First-principles data

lanthanum aluminum oxide [#2] by r2SCAN -> E above hull 84 meV/atom, cohesive energy 6.74 eV/atom, volumetric mass density 5.10 g/cm3 [experiment: LaAlO3 (rhombohedral perovskite, R-3c): density = 6.51 g/cm³]
C13H11FO4 [#2] by r2SCAN+rVV10 -> elastic stiffness C45 0.5 GPa, elastic stiffness C46 -2.6 GPa, elastic stiffness C56 0.8 GPa
Sc3Pd3In2Sn [#38] by r2SCAN -> average volume per atom 19.3 A^3/atom
TmAgPb [P-62m] by r2SCAN -> color coordinate L* 77, CIE 1976 a* coordinate -1, b* -2, CIELAB chroma C* 3
MgZr5In3 [#193] by r2SCAN -> K_0 97 GPa
Y2IrGe2(20-1) surface [#12], outermost layer Y, subsurface YGe by r2SCAN -> tensile surface stress τ averaged over in-plane directions 1.2 N/m
Rb3Cd2CrCl9 [C2/m] by r2SCAN+U+rVV10 -> θ_CW 17 K
Mn3NbO8 [#9] by r2SCAN+U -> elastic stiffness C46 3.6 GPa
Cs3Ti2Br9 [#36] by r2SCAN+U+rVV10 -> θ_CW 6.5 K
Li2MgRhO4 [P2/m] by r2SCAN -> color coordinate L* 44, CIE 1976 a* coordinate 8, b* -9, CIELAB chroma C* 11
Sc5MgAl4 [#123] by r2SCAN -> K_0 74 GPa
In2Se5 [Cc], at 300 K by r2SCAN+rVV10 -> a-axis lattice thermal conductivity of a single 100 nm grain 1.7 W/(m·K), lattice contribution to the thermal conductivity along b within one grain of size 100 nm 0.51 W/(m·K), lattice thermal conductivity along the c axis within a single 100 nm grain 0.36 W/(m·K)
β-carborundum, Rh_Si by HSE06 (remark: further charges may be stable) -> emission bandwidth at 300 K for hole capture by a center of charge 0 0.38 eV
Cs2AgF4(401) surface [#64] by r2SCAN -> E_surf 0.23 J/m²
Mo3N2(10-17) surface [#166] by r2SCAN -> E_surf 2.70 J/m²
Rh5Pt4 [I4/mmm] by PBEsol -> average volume per atom 14.2 A^3/atom
MgCuMn3O8 [#12], Sb_Mn (site 1 of 2), 1 in every 6 substituted by PBEsol+DMFT -> long-time d-shell moment in the paramagnet (maximum over sites) 3.915 μB, largest instantaneous d-electron local moment 3.996 μB
ordered Hf0.5Zr0.5O2 [#7], Sr_Hf–Mg_Hf, ordered mixed crystal by HSE06 -> association energy (positive if bound) for Fermi level in the middle of the gap -0.46 eV, association energy (positive if bound) for Fermi level at the conduction band minimum -0.46 eV
cubic CsCdCl3 [Pm-3m], holes by HSE06 + SOC -> (PF/τ)_max (300 K) 28 ×10¹⁰ W/(m K² s), (PF/τ)_max (600 K) 48 ×10¹⁰ W/(m K² s), (PF/τ)_max (900 K) 65 ×10¹⁰ W/(m K² s)
NaBaPt2Pb4 [#38] by r2SCAN -> intraband plasma frequency 3.67 eV, rms Fermi velocity ⟨v_F²⟩^(1/2) 6.56 ×10⁵ m/s, λ × ρ_0 24.9 ×10⁻¹⁶ Ω m², lowest Drude plasma frequency 3.46 eV, maximum Drude plasma frequency 3.87 eV, product of resistivity and electron mean free path along the most favourable axis 22.0 ×10⁻¹⁶ Ω m²
Y2Ru3IrGe4 [#115], 99Ru Mössbauer spectrum by r2SCAN -> site-averaged isomer shift δ_IS (rel. to Ru metal) -0.47 mm/s
V2Si4O11 [P-1] by r2SCAN+U and HSE06 -> ε_s 7.5
SnGe [R3m], Ga substituting for Sn (site 1 of 4), 1 in 16 by PBEsol -> DOS within ~0.4 eV of E_F 0.142 states/eV per atom
TiAg [#187], superlattice with a 3 + 3 repeat by LDA -> average volume per atom 16.1 A^3/atom [experiment: TiAg (P4/mmm): volume = 17.17 Å³/atom (diffraction)]
NbSeS [#6] by rVV10 -> average volume per atom 21.6 A^3/atom
CrFe3B2 [Fmm2] by r2SCAN -> net magnetic moment μ 1.21 μB per atom
SrZnOTe(11-20) surface [#186], 8.3 Å slab by HSE06 -> calculated energy band gap 3.34 eV
ScZrAl4 [F-43m] by r2SCAN -> average volume per atom 17.7 A^3/atom
BiF5 [C2/c] by r2SCAN+rVV10 -> average electron effective mass 0.97 m_e
C12H11ClFeO [P21] by r2SCAN+rVV10 shifted to the HSE06 gap -> static refractive index n(0) 1.78, ε_∞ 3.16, optical constant n at 589 nm 1.81, long-wavelength refractive-index anisotropy 0.101, birefringence (λ = 589 nm) 0.130, V_d 30
NaHSO4·H2O(010) surface [#9], outermost layer HO, subsurface H by r2SCAN -> E_surf 0.21 J/m²
RbGdF4 [P4/mmm] by r2SCAN -> enthalpy of formation -3.92 eV/atom